With DFT (r2SCAN), we obtain for Zr on La's site next to a vacancy of La in hexagonal La2O3 in P-3m1 (remark: the host may rearrange around Zr_La–v_La(+1); the host may rearrange around v_La(0)) a binding energy (positive if they attract) (Zr_La(+1) + v_La(0) → Zr_La–v_La(+1)) of 0.57 eV.
Calculations on Ag3Ni2O4 in P63/mmc with DFT (r2SCAN) yield a site moments (Ni) of 0.97 μB.
Calculations on rhombohedral BaPu(BO3)2 in No. 148 with r2SCAN+U yield a net moment of 0.40 μB/atom.
With r2SCAN+rVV10, we obtain for cubic AgRh2Te4 in No. 227 an interband ε2 (0.5 eV) of 8.5, an interband ε2 (0.75 eV) of 23, an interband ε2 (1 eV) of 23, an interband ε2 (1.25 eV) of 9.3, an interband ε2 (1.5 eV) of 11 and an interband ε2 (2 eV) of 18.
With r2SCAN+rVV10, we obtain for monoclinic K2TbErSe4 in No. 10 an electron density of states mass of 1.1 m_e, an effective density of conduction states at 300 K of 3e+19 per cm³, a distance to the next conduction band of 0.01 eV, a hole mass of 0.69 m_e, a hole density of states mass of 1.3 m_e and an effective density of valence states at 300 K of 3.8e+19 per cm³.
With r2SCAN+rVV10, we obtain for tetragonal Ba2Au3ZnSb4 in No. 115 a permittivity at 633 nm (ε1) of 3.5 and a permittivity at 633 nm (ε2) of 15.
With r2SCAN0, we obtain for rhombohedral Sr2HgO3 in No. 166 a computed band gap of 4.67 eV.
With r2SCAN+U, we obtain for tetragonal BaPrMn2O5 in No. 123 a shear modulus of 73.2 GPa, a Young's modulus of 185 GPa, a Poisson ratio of 0.26, a density of 6.30 g/cm³, a hydrostatic bulk modulus of 125 GPa and a universal anisotropy index of 0.46.
Calculations on tetragonal Tl2BeSiTe4 in No. 121 with r2SCAN+rVV10 yield an energy of formation of -0.30 eV/atom.
With r2SCAN+rVV10 shifted to the HSE06 gap, we obtain for SrHBr3 in Pna21 a refractive index at long wavelengths of 1.82, an electronic permittivity of 3.32, a refractive index at 589 nm of 1.86, a birefringence at long wavelengths of 0.074, a birefringence at 589 nm of 0.081 and a Abbe number of 34.
Calculations on CrNbTe4 in P2/m with r2SCAN+rVV10 yield a volume of 27.5 Å³/atom.
With DFT (r2SCAN), we obtain for monoclinic Ca3Mg9Al8Si12O48 in No. 5 a net moment of 0.00 μB/atom.
With r2SCAN+rVV10, we obtain for rhombohedral Cs3Rb3MgCl8 in No. 166 an energy above hull of 60 meV/atom, a cohesive energy of 3.40 eV/atom and a density of 2.81 g/cm³.
With DFT (r2SCAN), we obtain for the (103) surface of tetragonal ErFe2Si2 in No. 139 (top layer Fe, then Si) (remark: 4f moments left out) a moment within spheres of topmost atoms (Fe) of 2.53 μB.
Calculations on a N_O-Y_Ge pair in α-quartz GeO2 in No. 152 with hybrid DFT (HSE06) (remark: N_O–Y_Ge(+3) can rearrange into a lower defect; N_O–Y_Ge(+3) may not be converged; N_O–Y_Ge can rearrange into a lower defect; the host may rearrange around N_O–Y_Ge(+2); a lower state of N_O–Y_Ge(+3) may be missing) yield a transition level above valence band (+3/+2) of 0.13 eV and a transition level below conduction band (+3/+2) of 5.34 eV.
Calculations on the (021) surface of monoclinic Pd4B in No. 15 with DFT (r2SCAN) yield a surface energy of 1.55 J/m2.
Calculations on tetragonal YRhGa5 in No. 123 with DFT (r2SCAN) yield a states at the Fermi level of 0.26 per eV per atom.
With r2SCAN+rVV10, we obtain for orthorhombic La2SnSe5 in No. 55 a volume of 25.5 Å³/atom.
With PET-OMat-S (machine-learned potential), we obtain for the (010) surface of monoclinic ZnWO4 in No. 14 (film thickness 4.7 Å) a surface energy of 0.37 J/m2.
Calculations on tetragonal Ba3YZn4 in No. 123 with AM05 yield a density of states within about 0.2 eV of the Fermi level of 0.774 states/eV per atom.
With DFT (r2SCAN), we obtain for tetragonal KTl(HF2)2 in No. 97 a nearest neighbours (H–F) of 1.14 Å, a nearest neighbours (K–F) of 2.83 Å and a nearest neighbours (Tl–F) of 2.83 Å.
With DFT (r2SCAN), we obtain for cubic Sc3Al5O12 in No. 230 a share of the heat-carrying phonons' scattering that is by four-phonon collisions at 300 K by the Boltzmann equation in r2SCAN of 5.0 %.
With DFT-PBEsol, we obtain for Ni3Pt in I4/mmm a current weighted mean free path at 300 K of 35 nm and a currents spin polarisation towards the majority of 66 %.
Calculations on PtCdBi in F-43m with r2SCAN+rVV10 yield a bulk modulus of 102 GPa.
With GW (G0W0@PBE), we obtain for KLi2LaP2 in P-3m1 a computed smallest direct gap of 1.929 eV.
Calculations on monoclinic CaLaFeTaO6 in No. 7 with r2SCAN+U yield a rms displacement at 298 K (O, a) of 0.086 Å, a rms displacement at 298 K (O, b) of 0.088 Å and a rms displacement at 298 K (O, c) of 0.088 Å.
With DFT (r2SCAN), we obtain for tetragonal ordered CaCu2Sn1.5Ge0.5 in No. 115 a volume of 20.1 Å³/atom.
Calculations on rhombohedral CrBr3 with B3LYP (remark: it relaxed far from the starting structure) yield a computed least direct gap of 3.50 eV. Measurements on CrBr3 (R-3) find an optical gap of 1.68 eV (4.2 K, optical absorption).
With r2SCAN+rVV10 with HSE06 band edges, we obtain for a N_Te center in rhombohedral BiSbTe3 in No. 160 (3a position (0, 0, 0.82), optimal growth conditions for forming this defect) a formation energy with Fermi level at valence band top (charge 0) of 3.11 eV and a formation energy with Fermi level at valence band top (charge -1) of 3.12 eV.
With r2SCAN + spin-orbit coupling, we obtain for tetragonal Cu2BeSiS4 in No. 121 a undoped Seebeck coefficient with scattering by density of states (900 K) of -480 μV/K.
With HSE06 + spin-orbit coupling, we obtain for cubic ordered In0.75Al0.25As in No. 215 a undoped Seebeck coefficient (600 K) of -588 μV/K and a undoped Seebeck coefficient (900 K) of -374 μV/K.
Calculations on monoclinic Rb2UCl4F2 in No. 12 with hybrid DFT (HSE06) yield a computed band gap of 3.56 eV.